DFT results

We ran r2SCAN+U on a random mixed crystal of YTi0.875V0.125O3 in Pnma, no. 62 and found that its mixing enthalpy is -0.3 meV per atom, its interaction parameter of mixing Ω_mix is -0.014 eV per shared site, its net magnetic spin moment μ_spin is 0.22 μB per atom, its density ρ is 5.31 g/cm3 and its relative excess volume V^E/V_Vegard is 0.1 %.
When K2CaTa2O7 in I4/mmm is calculated with r2SCAN+D3(BJ), the enthalpy of formation is -3.01 eV atom⁻¹.
When Sr2MnAlO5 in Ima2 is calculated with r2SCAN+U, the incompressibility is 130 GPa.
We ran PBEsol on SrSnO3 in Cmcm (+0.8% uniaxial strain along [100]) and found that its volume is 13.2 Å^3/atom. Experiment gives unstrained SrSnO3 (Pnma) a volume of 13.07 Å³/atom (diffraction).
We ran r²SCAN on K4O5Pa in P-1, no. 2 and found that its shortest Pa–O bond length is 2.09 Å and its shortest K–O bond length is 2.61 Å.
When Ni3Ti5 in P4/mmm, no. 123 is calculated with MEAM (force field) (remark: without LO-TO splitting), the ω_max(Γ) is 256 1/cm.
We ran r2SCAN+rVV10 on CuHgNaSe4Sn in I-4, no. 82 (+1.2% biaxial strain in the (110) plane) and found that its ΔE vs. the undeformed cell is 1.928 meV per atom and its mean in-plane stress σ_∥ (positive = tensile) is 0.953 GPa.
We ran r²SCAN on Au4P10Sn in R3m, no. 160 and found that its density ρ is 6.88 g/cm3.
We ran r²SCAN on Sr2Au6Ga3 in R-3c and found that its Re ε_r at 633 nm wavelength is -9.0 and its imaginary dielectric function ε_2(633 nm) is 20.
When N-site P (next to 3 Hf and 3 Sc) in Hf3N8Sc5 in R-3m, no. 166 (1 in 16) is calculated with r²SCAN, the cell parameter a is 6.448 Å, the cell parameter along the c axis is 15.79 Å, the mean dopant-site bond length (CN = 6) is 2.397 Å and the ΔV/V (per-atom volumes) is 3.623 %.
When Ge3Si in Pmma (+3% biaxial strain in the (010) plane, other dimensions held) is calculated with r²SCAN (remark: without LO-TO splitting), the ω_max(Γ) is 381 1/cm.
When In6GaSn2 in C2/m is calculated with r²SCAN, the DOS(E_F) is 0.39 per eV per atom.
We ran r2SCAN+rVV10 on HfP2S7 in Fddd and found that its hole eff. mass (c direction) is 1.6 m_0, its hole effective mass along the a axis is 2.4 m_0 and its b-axis hole mass m_h,b is 3.2 m_0.
We ran r2SCAN+rVV10 on AlBa2BiS5 (100) in Cmc2_1, no. 36 (top layer AlBa2BiS5, then AlBa2BiS5) and found that its theoretical surface band gap is 1.80 eV.
When Ga6Mg2Sc in P6/mmm, no. 191 is calculated with r²SCAN, the Bader partial charge averaged over Sc sites is 1.34 e, the Bader partial charge averaged over Mg sites is 1.57 e and the Bader partial charge averaged over Ga sites is -0.75 e.
When interstitial F in FeGeSi30 in P1 is calculated with r2SCAN, against HSE06's band edges, the donor level below the CBM is 0.95 eV, the acceptor level position above E_v is 0.83 eV and the depth ΔE of the deepest defect level from the closer of E_c and E_v is 0.40 eV.
When BiCaO6Rh2 in R3, no. 146 is calculated with r²SCAN, the logarithmic volume derivative of the magnetic moment is 11.7 and the hydrostatic bulk modulus is 140 GPa.
When Al4P2AsSb in P-4m2 is calculated with PET-OMat-S (machine-learned potential), the softest optical mode frequency at q = 0 (negative if unstable) is 66.52 1/cm, the average κ_L at 300 K is 26.52 W/m·K, the phonon thermal conductivity κ_ph in the plane normal to c at 300 K is 30.92 W/m·K, the κ_L,c(300 K) is 17.72 W/m·K and the average lattice thermal conductivity of the isotopically pure crystal at 300 K is 26.80 W/m·K.
We ran r2SCAN+rVV10 on AsCaI6Tl in P312, no. 149 and found that its EFG V_zz (Tl) is -1.30 ×10²¹ V/m², its Tl quadrupolar asymmetry parameter η_Q is 0.00, its EFG V_zz (Ca) is 0.46 ×10²¹ V/m², its Ca quadrupolar asymmetry parameter η_Q is 0.00, its abs(C_Q) for Ca is 0.455 MHz and its position of the highest-frequency peak in the calcium NQR spectrum is 0.097 MHz.
We ran Boltzmann equation in r2SCAN+rVV10 on Na4NpO5 in I4/m (remark: without scattering by spins) and found that its ratio of maximum to minimum directional lattice thermal conductivity at 300 K from the Boltzmann transport equation with the r2SCAN functional is 1.58, its lowest principal lattice thermal conductivity at 300 K from the phonon Boltzmann equation with r2SCAN force constants is 5.58 W/m·K and its r²SCAN+rVV10 κ_l,avg at T = 300 K is 6.66 W/m·K.
We ran r2SCAN with HSE06 band edges on In-site Sn in Ga3InN4 in Cm, no. 8 (remark: further charges may be stable) and found that its E(+1/0) - E_VBM is 2.16 eV and its E_CBM - E(+1/0) is 0.02 eV.
We ran r²SCAN on O9Si3SnSr in P-6c2, no. 188 and found that its EFG V_zz (Sr) is 7.89 ×10²¹ V/m², its Sr quadrupolar asymmetry parameter η_Q is 0.00, its abs(C_Q) for Sr is 58.2 MHz, its position of the highest-frequency peak in the strontium NQR spectrum is 9.70 MHz, its EFG V_zz (Sn) is -0.20 ×10²¹ V/m² and its Sn quadrupolar asymmetry parameter η_Q is 0.00.
When O4TiV2 in Fd-3m, no. 227 is calculated with r2SCAN+U, the c_v at 298 K is 0.619 kJ/(kg K).
We ran r2SCAN+rVV10 on BiLaO5Ru in P-1, no. 2 and found that its maximum local moment m_max is 0.78 Bohr magnetons, its saturation magnetization is 0.00 T and its energy of the lowest non-ferromagnetic order relative to the ferromagnetic state is -133 meV per magnetic atom.
When C3Lu2N6 in C2/m, no. 12 (on the lattice of Y2C3N6) is calculated with LDA, the theoretical band gap is 2.28 eV.
We ran phonons at Γ and the response to a field (r2SCAN+rVV10) on Al2Ca3P4 in C2/c, no. 15 and found that its static dielectric constant ε_s (AMSET input) is 16.0 and its effective polar optical phonon energy is 36 meV.
When CeCoO8Pa2 in P2/m, no. 10 is calculated with r2SCAN+U, the b-axis hole mass m_h,b is 3.0 m_0 and the effective mass of holes at 2° to the c-axis is 14 m_0.
When parakeldyshite (Na2O7Si2Zr) is calculated with r²SCAN, the elastic constant C44 is 44.1 GPa, the elastic constant C55 is 44.9 GPa, the elastic constant C66 is 61.5 GPa, the elastic constant C14 is -25.2 GPa, the elastic constant C15 is 15.1 GPa and the elastic constant C16 is 10.5 GPa.
We ran r2SCAN with HSE06 band edges on Mg-site Al in Mg3N4SrTi in I4_1/a, no. 88 (site 16f at 0.02 0.41 0.06) and found that its E(+1/0) - E_VBM is 3.18 eV, its E_CBM - E(+1/0) is 0.41 eV, its E(0/-1) - E_VBM is 3.50 eV and its E_CBM - E(0/-1) is 0.09 eV.
We ran r2SCAN+rVV10 on Fr2CuMnS4 in Fddd and found that its Bader partial charge averaged over Fr sites is 0.84 e, its Bader partial charge averaged over Cu sites is 0.57 e, its Bader partial charge averaged over Mn sites is 1.17 e and its Bader partial charge averaged over S sites is -0.85 e.
We ran r2SCAN, for the best-conducting or the mean polarisation on CoFe6Si in P4/mmm, no. 123 (remark: above a zero of ε1 at 1.86 eV that is too damped to count) and found that its lowest plasmon energy for the electric field along the most conductive direction or averaged over directions is 17.64 eV.
When Al8IrRh2 in Cm, no. 8 is calculated with r²SCAN, the orbital-resolved DOS at E_F for Rh 4d (eV⁻¹ per Rh atom) is 0.36, the orbital-resolved DOS at E_F for Ir 5d (eV⁻¹ per Ir atom) is 0.43 and the orbital-resolved DOS at E_F for Al 3p (eV⁻¹ per Al atom) is 0.21.